DFT results

| Compound | Space group | measured | Functional | Remark | Result |
|---|---|---|---|---|---|
| Rb2PbO3 | Pnma | - | r2SCAN | - | electronic permittivity by r2SCAN 3.45 |
| V₅Tl₃O₁₄ | P31m, #157 | - | HSE06 | - | theoretical band gap 2.92 eV |
| OsTcI4Cl2 | C2/m | - | r2SCAN+rVV10 | - | volume 30.6 Å³/atom |
| GaAl2P2As | P3m1 | - | PBEsol | - | lowest optical phonon at the zone centre (negative if imaginary) 66.49 cm⁻¹; mean lattice thermal conductivity at 300 K 38.95 W/(m K); lattice thermal conductivity across the c axis at 300 K 43.67 W/(m K); lattice thermal conductivity along the c axis at 300 K 29.52 W/(m K); mean lattice thermal conductivity at 300 K with a single isotope of each element 39.50 W/(m K) |
| OsMoB₄ | P6̄m2, #187 | - | time-dependent r2SCAN | - | main peak of electron energy loss by TDDFT 26.3 eV |
| AlCuPt₂ | P4/mmm, #123 | - | rSCAN | doubtful: it includes the strain energy of another functional's geometry | energy of formation -0.75 eV/atom |
| chalcopyrite AgAlS2 | I-42d | volume 20.80 Å³/atom (diffraction) | r2SCAN | - | volume 21.2 Å³/atom |
| PtCu3 | Pm-3m | - | r2SCAN | - | density of states within about 0.2 eV of the Fermi level 0.409 states/eV per atom; mean Fermi velocity 5.624 10⁵ m/s; Drude plasma energy (mean over directions) 6.798 eV; resistivity times mean free path, ρλ (mean over directions) 8.816 10⁻¹⁶ Ω m² |